Na2O6PoTi [R3, no. 146] by DFT-r2SCAN → electron DOS effective mass 1.1 m_0, effective density of states in the conduction band at 300 K 2.8e+19 cm⁻³, energy offset of the second conduction band from the first 2.62 eV, hole effective mass 7.9 m_0, density of states effective mass of holes 19 m_0, effective density of states in the valence band at 300 K 2.1e+21 cm⁻³
HfLa6O12 [R-3, no. 148], neutral oxygen vacancy defect, 18f position, fractional coordinates 0.04, 0.23, 0.4, oxygen-rich environment by DFT-r2SCAN → formation energy -0.62 eV
Au4Mn2Pd3 [C2/m, no. 12] by DFT-r2SCAN (remark: not the ground state) → atomic volume 16.1 Å3/atom
CeK2O8P2 [I41/amd, no. 141] by SCAN → unit cell dimension a 6.837 Å, cell length c 17.671 Å [experiment: a = 7.032, c = 16.68 Å (diffraction)]
LaAuO2 [P63/mmc] by DFT-HSE06 → calculated VBM–CBM gap 3.67 eV
CaCuP [P63/mmc], Cu vacancy, in the growth that favours it most by r2SCAN with HSE06 band edges → formation energy (EF = Eg/2) -0.25 eV
SrAu2GaAl [P4/nmm] by DFT-r2SCAN → G-modulus 29.7 GPa, Young's modulus E 79.3 GPa, Poisson's ratio 0.33, crystallographic density Dx 9.01 g cm⁻³, bulk modulus under hydrostatic loading 79.4 GPa, universal elastic anisotropy index 0.56
Ca3S2Se [P-3m1, no. 164], selenium-on-sulfur antisite defect, growth conditions most conducive to defect formation by r2SCAN with HSE06 band edges → charge-state 0 formation energy (EF at the VB maximum) 0.08 eV
Ge4HfV6Zr [Amm2, no. 38], (001) plane strained biaxially by +1.2% by DFT-r2SCAN → strain-induced change in total energy 4.031 meV atom⁻¹, average in-plane normal stress (+ tensile, − compressive) 3.463 GPa
Ag2FrRbTe2 [P-3m1, no. 164], keeping the FrKAg2Te2 lattice by DFT-HSE06 → lowest zone-centre optic mode frequency (negative when imaginary) 37.39 cm-1
GeRuSc [P-62m, no. 189] by DFT-r2SCAN → Sc 3d PDOS per atom integrated over occupied states 1.9, occupied Sc 3d band center relative to the Fermi level -2.28 eV, Ru 4d PDOS per atom integrated over occupied states 7.4, occupied Ru 4d band center relative to the Fermi level -2.43 eV, Ge 4s PDOS per atom integrated over occupied states 1.3, occupied Ge 4s band center relative to the Fermi level -9.40 eV
BaSiSnZn2 [I4mm, no. 107], keeping the BaZn2AlSn lattice by DFT-HSE06 → calculated VBM–CBM gap 0.00 eV